DFT results

Q: What does PBEsol give for In5GaAs2Sb4 [C2]?
A: The cell volume per atom is 31.3 A^3/atom.

Task: estimate the r²SCAN result for monoclinic V4W4Mo5 [C2/m].
Answer: cell volume per atom 15.0 A^3/atom

Q: What does SevenNet-0 (machine-learned potential) give for orthorhombic Ni3HgAlGa [Pmmm] ((2,2) superlattice)?
A: The cell volume per atom is 13.4 A^3/atom.

Task: estimate the r²SCAN result for tetragonal Ca4SnAs [P4/mmm].
Answer: cell volume per atom 31.9 A^3/atom

Q: What does r²SCAN give for In6Bi3Pt [Cm]?
A: The cell volume per atom is 28.8 A^3/atom.

Task: estimate the r²SCAN result for trigonal Ni3AlSi2 [P-3m1].
Answer: cell volume per atom 11.1 A^3/atom

Task: estimate the r²SCAN result for α-La3Al11.
Answer: cell volume per atom 21.0 A^3/atom

Task: estimate the r²SCAN result for cubic AuAs2 [Pa-3].
Answer: cell volume per atom 20.4 A^3/atom

Q: What does r²SCAN give for orthorhombic SrPd4As2 [Cmmm]?
A: The cell volume per atom is 18.6 A^3/atom.

Q: What does SevenNet-l3i5 (machine-learned potential) give for rhombohedral In5N4P [R3m] (at a pressure of 10 GPa)?
A: The cell volume per atom is 16.4 A^3/atom.

Measurements on LiZnN (F-43m) find a volume of 9.67 Å³/atom (diffraction).
Task: estimate the r²SCANh result for cubic lithium zinc nitride (LiZnN) [F-43m].
Answer: cell volume per atom 9.5 A^3/atom

Q: What does r²SCAN give for Ni2PtCu [I4/mmm]?
A: The cell volume per atom is 12.1 A^3/atom.

Q: What does r²SCAN give for monoclinic Sc2Zr2N3 [C2/m]?
A: The cell volume per atom is 13.5 A^3/atom.

Task: estimate the r²SCAN+SOC result for rhombohedral V6C3N [R3].
Answer: cell volume per atom 10.0 A^3/atom

Q: What does r²SCAN give for a random alloy of InLuO3 [Ia-3]?
A: The cell volume per atom is 13.5 A^3/atom.

As measured, Ce2O3 (P321) has a volume of 15.80 Å³/atom (diffraction).
Q: What does r²SCAN+U give for C-type dicerium trioxide?
A: The cell volume per atom is 17.7 A^3/atom.